Calculated properties

According to HSE06 hybrid DFT, Rb2ThF6 (P-62m) has a calculated min. direct gap of 8.80 eV and a bandgap calculated with spin–orbit coupling (SOC) of 8.63 eV. At the HSE06 hybrid DFT level, AgCs₃Te (P3m1) shows a calculated min. direct gap of 2.39 eV. At the r²SCAN+rVV10 level, Au₂O₁₂S₃ (P1̄) shows a calculated min. direct gap of 1.21 eV. At the HSE06 hybrid DFT level, Br₂HLa (P6₃/mmc) shows a calculated min. direct gap of 4.86 eV. At the HSE06 hybrid DFT level, alpha-aluminum oxyhydroxide shows a calculated min. direct gap of 7.63 eV. At the DFT (PBE) level, MgMnSiO4 (Pc) shows a calculated min. direct gap of 2.10 eV. At the HSE06 hybrid DFT level, BaCs₂HgSb₂ (Pmc2₁) shows a calculated min. direct gap of 0.51 eV. According to HSE06 hybrid DFT, Ag₂SiF₆ (silver hexafluorosilicate) (Fm3̄m) has a calculated min. direct gap of 4.95 eV, a mass density of 4.94 g/cc and an E_hull (compound itself excluded from the hull) of 27 meV atom⁻¹. At the HSE06 hybrid DFT level, CsF₅Tl₄ (R3̄m) shows a calculated min. direct gap of 3.64 eV and a mass density of 7.34 g/cc. According to HSE06 hybrid DFT, KMoO₆V (Cm) has a calculated min. direct gap of 4.35 eV. At the HSE06 hybrid DFT level, Hg₃P₂S₁₂W₇ (P6̄) shows a calculated min. direct gap of 1.82 eV, a mass density of 4.76 g/cc and an E_hull (compound itself excluded from the hull) of 29 meV atom⁻¹. At the HSE06 hybrid DFT level, BiBrMgO₂ (Amm2) shows a calculated min. direct gap of 3.98 eV. According to r2SCAN meta-GGA, CdNa₆O₄ (P6₃mc) has a calculated min. direct gap of 1.87 eV. According to HSE06 hybrid DFT, delafossite AgLuO₂ has a calculated min. direct gap of 4.37 eV. According to r²SCAN+rVV10, Zr2Br3Cl (Pm) has a calculated min. direct gap of 0.60 eV. As measured, TeO2 (P41212) has a smallest direct gap of 3.79 eV (alpha-TeO2 (paratellurite), powder, diffuse reflectance spectroscopy). At the r²SCAN+rVV10 level, paratellurite (tellurium dioxide) shows a calculated min. direct gap of 3.51 eV.